{"compound": "RbCu2CrS4", "space_group": "Ama2", "method": "HSE06", "theoretical gap of one spin [eV]": 2.85}
{"compound": "CdSnO3", "space_group": "P21/m", "system": "-0.75% axial strain in the [010] direction", "method": "HSE06", "theoretical smallest direct gap [eV]": 2.440, "expt.": "unstrained CdSnO3 (Pnma): optical gap 3.0 eV (at an unstated temperature)"}
{"compound": "La6Mg23Ir", "space_group": "Fm-3m", "method": "r2SCAN", "wavelength (dip in reflectance) [nm]": 440, "reflectance (dip in reflectance) [%]": 59}
{"compound": "BeB12N2", "space_group": "C2/c", "method": "r²SCAN+rVV10", "density [g/cm³]": 2.62, "energy above competing phases [meV/atom]": -98, "cohesive energy [eV/atom]": 6.44}
{"compound": "MgCuZn3", "space_group": "Cmcm", "method": "r2SCAN", "energy of formation [eV per atom]": -0.07}
{"compound": "LiSrInAs2", "space_group": "C2/m", "method": "r²SCAN+rVV10", "mean electron mass [electron masses]": 0.12}
{"compound": "FrHCl2", "space_group": "Immm", "method": "r²SCAN+rVV10", "energy above hull [meV/atom]": 21, "density [g/cm³]": 3.54, "formation energy with spin-orbit coupling [eV/atom]": -1.464}
{"compound": "C17H13BF2N2O", "space_group": "P-1", "method": "r²SCAN+rVV10", "mean Bader basin volume (C) [Å³]": 10.2, "mean Bader basin volume (H) [Å³]": 6.1, "mean Bader basin volume (B) [Å³]": 1.1, "mean Bader basin volume (O) [Å³]": 14.1, "mean Bader basin volume (N) [Å³]": 14.0, "mean Bader basin volume (F) [Å³]": 15.5}